CdI2-type Cl2V (P-3m1); hybrid DFT (HSE06); calculated band gap: 4.3 eV
Ba2Sc2Bi2As (I4/mmm); r²SCAN+rVV10; calculated band gap: 0.0 eV
Ag2NiSe4Ta (P-42m); DFT (r2SCAN); calculated band gap: 0.2 eV
DyFeO3 (Pnma); hybrid DFT (HSE06) (remark: 4f levels left out); calculated band gap: 3.6 eV; vs observed: DyFeO3 (Pnma): band gap = 2.1 eV (nanostructure)